First-principles data

tetragonal Ga2Nb3 (space group P4/mbm, No. 127) | r2SCAN+rVV10 | width of the hyperbolic range of photon energy: 0.00 eV | chroma C*: 2 | lightness L*: 76 | redness a*: 0.00 | yellowness b*: 2 | least plasma energy over polarisations: 3.15 eV
Cs2SbBrCl4 (space group I4mm) | hybrid DFT (HSE06) | theoretical least direct gap: 4.14 eV
WSe2, doped with 10^20.3 cm⁻³ Nb, grown at 1100 °C with anion share 0.65 | Our DFT code (r2SCAN) (remark: in holes, at the solubility limit) | log10 of the doping limit per cm³: 21.08
211 MAX phase AlCNb2, at 6 GPa | DFT (PBE) | theoretical band gap: 0.00 eV [experiment: AlCNb2 (MAX phase, P63/mmc) at ambient pressure: band gap 0 eV (a metal, no gap)]
cubic beryllium sulphate (space group P-43n, No. 218) | r2SCAN+rVV10 | volume: 14.2 Å³/atom [experiment: BeSO4 (I-4): volume 11.59 Å³/atom (diffraction)]
InAs:Zn ([Zn] = 10^15.8 cm⁻³, growth temperature 550 °C, anion share 1) | VASP (PBEsol with hybrid band edges) | log10 of the holes per cm³: 14.67 | log10 of the compensating charge per cm³: 16.35 | supersaturation: -0.652 eV
DyMg5CuAg3 (space group P4mm) | a learned potential, quasi-harmonic to first order, on a structure that the potential relaxed and DFT didn't | mean linear thermal expansion at 300 K by a learned potential: 21.0 10⁻⁶/K | mean Grüneisen parameter at 300 K by a learned potential: 1.73 | thermal pressure coefficient at 300 K by a learned potential: 3.53 MPa/K | thermal expansion along a at 300 K by a learned potential: 26.0 10⁻⁶/K | thermal expansion along b at 300 K by a learned potential: 26.0 10⁻⁶/K | thermal expansion along c at 300 K by a learned potential: 11.0 10⁻⁶/K
orthorhombic CsNa5S3 (space group Amm2, No. 38) | DFT (r2SCAN) | density: 2.62 g/cm³ | energy above competing phases: 110 meV/atom | cohesive energy: 2.83 eV/atom
Ga4TeSeS2 (space group P3m1), -2.4% biaxial strain in the (0001) plane | PBE+D3(BJ) | theoretical band gap: 0.30 eV
AgGa (space group P-6m2) | DFT (PBEsol) | lowest optical phonon at the zone centre (negative if imaginary): 84.14 cm⁻¹ | resistivity from phonons at 300 K (in the basal plane): 9.924 μΩ cm | resistivity from phonons at 300 K (along c): 9.170 μΩ cm | electron-phonon coupling constant λ: 0.514 | electrons' mean free path at 300 K: 11.51 nm
rhombohedral scandium(III) telluride (space group R-3m, No. 166), 2D sheet, 1 layer | PBE+D3(BJ) | cleavage energy: 0.44 J/m2
orthorhombic B4CaRu (space group Cmmm, No. 65) | DFT (PBEsol) | resistivity at 300 K of a square wire 8 nm wide: 30.3 μΩ cm
orthorhombic rubidium lead tribromide (space group Cmcm, No. 63) | r2SCAN+rVV10 | volume: 35.4 Å³/atom
hexagonal Sn2TcZr6 (space group P-62m, No. 189) | DFT (r2SCAN) | density: 7.43 g/cm³ | energy above competing phases: 37 meV/atom | cohesive energy: 5.66 eV/atom | states at Fermi level: 1.00 per eV per atom
tetragonal HgSeTe2Zn2 (space group I-4m2, No. 119) | PET-OMAD-S (machine-learned potential) | lowest optical phonon at the zone centre (negative if imaginary): 29.53 cm⁻¹ | mean lattice thermal conductivity at 300 K: 1.423 W/(m K) | lattice thermal conductivity across the c axis at 300 K: 1.717 W/(m K) | mean lattice thermal conductivity at 300 K with a single isotope of each element: 1.438 W/(m K)
orthorhombic Fe3GaO6 (space group Pna2_1, No. 33) | r2SCAN+U | magnetic moment: 0.50 μB/atom
orthorhombic Cl5FeOZn2 (space group Pmm2, No. 25) | r2SCAN+U+rVV10 | theoretical least direct gap: 1.95 eV
BiFeO3 (space group Pcca) | hybrid DFT (HSE06) | theoretical least direct gap: 3.42 eV | density: 7.20 g/cm³ [experiment: BiFeO3 (rhombohedral R3c): density 8.33 g/cm³ (powder, X-ray density, XRD Rietveld)]
cubic CsF6InSi (space group F-43m, No. 216) | r2SCAN+rVV10 | volume: 17.6 Å³/atom
cubic Li3Zn (space group Fm-3m, No. 225) | PBEsol with the coupling to phonons | Sommerfeld coefficient γ: 7.53 mJ/(mol K²)
Ca2FeO4 (space group P21/c), double counting: following, kelvin: 600 | PBEsol+DMFT at 600 K | magnetic ions' share of the states at the poorer edge of that gap: 36 %
monoclinic disilicon dinitride oxide (space group Cc, No. 9) | DFT (r2SCAN) | density: 2.96 g/cm³ | energy above competing phases: 73 meV/atom | cohesive energy: 6.11 eV/atom [experiment: Si2ON2 (orthorhombic, Cmc21): density 2.81 g/cm³ (theoretical (full) density)]
CoSiP3 (space group P21) | DFT (r2SCAN) | static dielectric constant: 23.5
rock-salt cesium fluoride, at 4 GPa | GW (G0W0@PBE) | theoretical smallest direct gap: 8.299 eV